ordered inverse spinel dizinc stannate (space group P4₁22) was studied in HSE06, where its electronic permittivity equals 3.81, its refractive index equals 1.95, its birefringence equals 0.002, its reflectance below the gap equals 0.104 and its electronic polarisability equals 9.35 Å³ per formula unit. In experiments on Zn2SnO4 (Fd-3m), the electronic permittivity is 4.13 (film, optical reflectance) and the refractive index is 2. W2Se3S (space group P-6m2) was studied in r²SCAN and r²SCAN+rVV10, where its refractive indices for light polarised (across c) equals 3.774 and its refractive indices for light polarised (along c) equals 2.475. Sc₅Co₄Ni (space group P4/mmm) was studied in r²SCAN, where its reflectance (450 nm) equals 48 %, its reflectance (550 nm) equals 42 %, its reflectance (633 nm) equals 42 % and its reflectance (650 nm) equals 42 %. BiSbSe3 (space group Pnma) (at 300 K) was studied in r²SCAN+rVV10, where its lattice thermal conductivity equals 1.1 W/(m K), its isotopically pure lattice thermal conductivity equals 1.1 W/(m K), its lattice thermal conductivity in 100 nm grains equals 0.89 W/(m K), its lattice thermal diffusivity equals 0.81 mm²/s, its isochoric heat capacity equals 1.36 MJ/(m³ K) and its heat capacity weighted anharmonic linewidth percent of frequency equals 4.3. When BiSbSe3 (alloy, Pnma) is measured, the thermal conductivity is 0.6 W/(m K) (300 K).